First-principles data

Po2Ru (space group #11); HSE06; theoretical band gap 0.00 eV
cubic barium dichloride (space group #225), under 2 GPa pressure; GW (G₀W₀@PBE); theoretical band gap 8.00 eV
IrPt2W3 (space group #187); r2SCAN; theoretical band gap 0.00 eV
AgBrHgS (space group #51); HSE06; theoretical band gap 2.39 eV
LiMg2MnH6 (space group Fm-3m); r2SCAN; theoretical band gap 2.25 eV
C2Ge3Pb2Si3 (space group #44); PBE; theoretical band gap 0.00 eV
Cl3FeH4N (space group #8); r2SCAN+rVV10; theoretical band gap 0.41 eV
BeCl2 (space group P3121); GW (G₀W₀@PBE); theoretical band gap 9.31 eV
half-Heusler AsCdLi; HSE06; theoretical band gap 0.74 eV
antifluorite dilithium selenide; LDA; theoretical band gap 2.79 eV
mercury(II) fluoride (space group #62); r2SCAN+rVV10; theoretical band gap 1.35 eV
C7H12N2Cl2 (space group #12); r2SCAN+D4; theoretical band gap 3.85 eV
Rb2(IO3)(NO3) (space group Cm); HSE06; theoretical band gap 4.06 eV
Cl8HfZr (space group #3); GW (G₀W₀@PBEsol); theoretical band gap 6.07 eV
C2Cs2Pd (space group #164); r2SCAN+rVV10; theoretical band gap 1.86 eV
KS2Y (space group #166), under 4 GPa pressure; PBE; theoretical band gap 2.10 eV; vs observed: KS2Y (R-3m): band gap 4.01 eV (doped, band edge in photoluminescence excitation)